## Ga₂AlN₃ in P3m1, under +4.5% of biaxial strain in the (0001) plane ({111} on the underlying cubic axes)
PBE0 results
computed largest energy gap near the Fermi level: 3.641 eV
computed energy of the lowest unoccupied state relative to the highest occupied state: 3.641 eV
measured: Ga2AlN3 (alloy, P63mc): band gap 4.09 eV (film, photoluminescence peak)